Computed values

Formula	Space group	System	experiment	Functional	Remark	Average volume per atom [A^3/atom]
Cr4AlC2P	P-6m2	-	-	r²SCAN	-	11.2
Ra2UPuO6	Fm-3m	-	-	r2SCAN+U	-	17.9
MgZrCo2	Fm-3m	+3% isotropic strain within the (110) plane	-	PET-OMat-S (machine-learned potential)	-	15.2
CaAl2C2	P-3m1	-	-	PET-OMAD-S (machine-learned potential)	-	12.8
HgSb2	I41/amd	-	-	r2SCAN+rVV10	-	26.7
La4Cd4SiGe3	C2	-	-	r²SCAN	-	25.7
β-V3S	-	-	V3S (I-42m): volume 12.86 Å³/atom (diffraction)	r²SCAN	-	12.4
Li2MgCl4	Cmmm	-	-	LDA	-	18.1
Zr2TaN3	Immm	-	-	HSE06	-	11.4
Hf8Si	I4/mmm	-	-	r²SCAN	-	20.9
Sc4Ir2PdZn	R-3m	-	-	r²SCAN	-	17.2
U3Fe4Ge4	Immm	-	-	r²SCAN	-	17.7
Co5Al	P-62m	-	-	r²SCAN	-	11.1
LiPt2Au9	P-3m1	-	-	TM	-	16.4
Mo6SiAs	Pm-3	-	-	LAK	-	15.3
avicennite (Tl2O3)	-	-	volume 14.65 Å³/atom (diffraction)	r²SCAN	-	14.9
V2WMo	F-43m	-	-	r²SCAN	-	14.5
AgMnF3	Pm-3m	-	-	LDA	-	12.5
Mg3ZnO4	P4/nmm	-0.75% isotropic strain within the (001) plane	-	PET-OMAD-S (machine-learned potential)	-	9.4
IrWSe5	P-1	-	-	r2SCAN+rVV10	-	20.9
CaLaIr4Ga4	P4/mmm	-	-	r²SCAN	-	18.5
Zr2C	P-3m1	-	-	PET-MAD-S 1.6 (machine-learned potential)	-	17.9
SrMn2As2	P-3m1	-	-	LDA	not the ground state	18.7
W3Mn8Al	P3m1	-	-	r²SCAN	-	13.2
CsV4Se8O24Cl	I4	-	volume 15.24 Å³/atom (100 K, diffraction)	r2SCAN+U	-	15.6
Ti4SiC2S	P-6m2	-	-	r²SCAN	-	12.7
FePt2Cu	P4/mmm	-	-	r²SCAN	-	13.7
YBiO2I2	P4mm	+2% isotropic strain within the (001) plane	-	r2SCAN+D3(BJ)	-	24.6
Sc2Ti2N3	R-3m	-	-	LDA	-	11.3
NaDyCu2F8	I422	-	-	r²SCAN	-	12.2
CaPd2Si2	I4/mmm	-	-	r²SCAN	-	17.4
δ-CsPbI3	Pnma	-	volume 44.39 Å³/atom (293 K, diffraction)	r2SCAN+rVV10	-	44.4